1. CaZn2P2 [P-3m1]: PBEsol lowest optical phonon frequency at Γ (imaginary shown as negative) 89.09 cm^-1, mean κ_lat (T = 300 K) 6.964 W/m-K, lattice contribution to the thermal conductivity normal to the c axis at 300 K 7.861 W/m-K, lattice thermal conductivity in the c direction at 300 K 5.169 W/m-K, lattice thermal conductivity (κ_xx + κ_yy + κ_zz)/3 at 300 K with one isotope per element 7.203 W/m-K [measured: thermal conductivity 3.3 W/(m K) (295 K, experimental lattice thermal conductivity)]
2. BeInAlTe4 [I-4]: r²SCAN+rVV10 volume 30.2 Å³ per atom
3. La3CoN [Pnma]: r2SCAN formation energy from the elements -0.60 eV atom⁻¹
4. periclase (MgO), -1% isotropic strain within the (001) plane: vdW-DF-cx volume 9.5 Å³ per atom [measured: unstrained MgO (Fm-3m): volume 9.33 Å³/atom (diffraction)]
5. Cu3Sn2Sb2 [Cm]: PBEsol average first-shell bond length around the Cu site 2.749 Å
6. SrGdAu2Ge2 [P-3m1]: r2SCAN ρ 9.21 g cm⁻³, cohesive energy (E_coh) 4.22 eV atom⁻¹, D(E_F) 0.53 per eV per atom
7. BaTh2Sb4Te2 [I4/mmm]: r²SCAN+rVV10 width of the spectral range with hyperbolic behavior 1.02 eV, CIELAB chroma 0.00, color coordinate L* 71, a* 0.00, CIELAB b* 0.00, smallest principal value of ħω_p 0.80 eV
8. Au2CuAl [I-4m2]: r2SCAN volume 15.1 Å³ per atom